Cesium
Ionization energy: 3.89 eV

Barium
Ionization energy: 5.21 eV

Lanthanum
Ionization energy: 5.58 eV

Cerium
Ionization energy: 5.54 eV